Calculated properties

Task: estimate the DFT (PBEsol) result for MgTi2TaO6 (space group R3).
Answer: cell volume per atom 10.6 Å3/atom

Q: What does rVV10 give for C15 LaNi2 (space group Fd-3m)?
A: The cell volume per atom is 17.2 Å3/atom.
Measurements on LaNi2 (Fd-3m) find a volume of 16.29 Å³/atom (diffraction).

Task: estimate the MS2 result for HfNb2MoS2 (space group P4mm).
Answer: cell volume per atom 17.5 Å3/atom

Task: estimate the DFT (r2SCAN) result for YbFe4Al8 (space group I4/mmm).
Answer: cell volume per atom 14.6 Å3/atom

Q: What does DFT (r2SCAN) give for SrCu2S2 (space group Pnma)?
A: The cell volume per atom is 18.0 Å3/atom.

Q: What does hybrid DFT (HSE06) give for NdPaC2 (space group P2/m)?
A: The cell volume per atom is 17.9 Å3/atom.

Q: What does vdW-DF3-opt2 give for Ba2Ta15O32 (space group R-3)?
A: The cell volume per atom is 12.8 Å3/atom.
Measurements on it find a volume of 12.61 Å³/atom (diffraction).

Q: What does DFT (r2SCAN) give for La2Pd3Zn5 (space group Ibam)?
A: The cell volume per atom is 19.3 Å3/atom.

Task: estimate the r²SCAN+SOC result for Ca2LaS3 (space group P-3m1).
Answer: cell volume per atom 23.9 Å3/atom

Q: What does hybrid DFT (HSE06) give for CsNa7S20 (space group C2/c)?
A: The cell volume per atom is 25.8 Å3/atom.

Task: estimate the revPBE result for Cu3Au-type Pd3Pb.
Answer: cell volume per atom 17.7 Å3/atom
Experiment gives it a volume of 16.16 Å³/atom (diffraction).

Q: What does r²SCAN+rVV10 give for Rb2Sn3O7 (space group Pnma)?
A: The cell volume per atom is 14.6 Å3/atom.